First-principles data

We ran PBE0 on a Na_{Li} center in K2Li2RhO4 [C2/m, #12] (12.5% Na substitution) (remark: doubtful) and found that its calculated widest band gap in the vicinity of the Fermi level is 1.980 eV and its calculated electronic gap between occupied and empty levels is 1.980 eV. We ran DFT-HSE06 on a neutral P_{N} center (next to 2 Al and 2 In) in In5Al2N2P5 [Imm2, #44] (28 atoms per supercell) and found that its calculated widest band gap in the vicinity of the Fermi level is 0.886 eV and its calculated electronic gap between occupied and empty levels is 0.886 eV. We ran DFT-r2SCAN on a Te_{P} center in In2Al3PAs4 [P1, #1] (on 1 of 4 sublattice sites) and found that its calculated widest band gap in the vicinity of the Fermi level is 1.428 eV and its calculated electronic gap between occupied and empty levels is 0.000 eV. When Sb substituting for S in WMoSSe3 [Pmm2] (1 in 8) is calculated with DFT-PBEsol, the calculated widest band gap in the vicinity of the Fermi level is 0.770 eV and the calculated electronic gap between occupied and empty levels is 0.000 eV. We ran vdW-DF-C09 on an Al_{Sn} center in suredaite (PbSnS3) (on 1 of 8 sublattice sites) and found that its calculated widest band gap in the vicinity of the Fermi level is 0.853 eV and its calculated electronic gap between occupied and empty levels is 0.000 eV. In experiments on undoped PbSnS3 (orthorhombic, Pnma), the band gap is 1.05 eV. When a Rh_{Mg} center in cubic MgO2 (on 1 of 8 sublattice sites) is calculated with DFT-HSE06, the calculated widest band gap in the vicinity of the Fermi level is 1.839 eV, the total spin magnetic moment of the cell is 1 μB and the largest atomic spin magnetic moment is 0.616 μB. Experimentally, MgO2 (Pa-3) has an optical gap of 4.41 eV (nanostructure, UV-Vis absorption). When a Ni_{Co} center in CoPtF6 [R-3, #148] (on 1 of 4 sublattice sites) is calculated with B3PW91, the calculated widest band gap in the vicinity of the Fermi level is 3.386 eV, the calculated electronic gap between occupied and empty levels is 3.386 eV, the total spin magnetic moment of the cell is 11 μB and the largest atomic spin magnetic moment is 2.756 μB. When a Cu_{Mg} center in wolframite-type MgWO4 [P2/c, #13] (12.5% Cu substitution) is calculated with DFT-HSE06, the calculated widest band gap in the vicinity of the Fermi level is 3.418 eV, the calculated electronic gap between occupied and empty levels is 3.418 eV, the total spin magnetic moment of the cell is 1 μB and the largest atomic spin magnetic moment is 0.807 μB. Measurements on undoped MgWO4 (wolframite, monoclinic, P2/c) find a band gap of 4.06 eV. We ran AM05 on a neutral Te_{Zn} center (next to 4 S) in Cd3Zn2S4Te [Imm2, #44] (30 atoms per supercell) and found that its calculated widest band gap in the vicinity of the Fermi level is 0.635 eV and its calculated electronic gap between occupied and empty levels is 0.635 eV. When a two-dimensional structure of BiSbTe3 is calculated with PBE0@PBE, the calculated widest band gap in the vicinity of the Fermi level is 1.767 eV and the calculated electronic gap between occupied and empty levels is 1.767 eV. When a Ta_{Y} center in 3R-YCuO2 (on 1 of 7 sublattice sites) is calculated with DD-r2SCANH (remark: doubtful: the moment doesn't fit the electron count, so bands are partly filled on this k-mesh), the calculated widest band gap in the vicinity of the Fermi level is 2.085 eV, the calculated electronic gap between occupied and empty levels is 0.000 eV, the total spin magnetic moment of the cell is 1.25 μB and the largest atomic spin magnetic moment is 0.816 μB. In experiments on undoped YCuO2 (phase not stated), the optical gap is 3.5 eV. We ran DFT (LDA) on a neutral Va_{Ge} center (site 2 of 3) in orthorhombic SrGe2 (24 atoms per supercell) (remark: doubtful) and found that its calculated widest band gap in the vicinity of the Fermi level is 0.311 eV.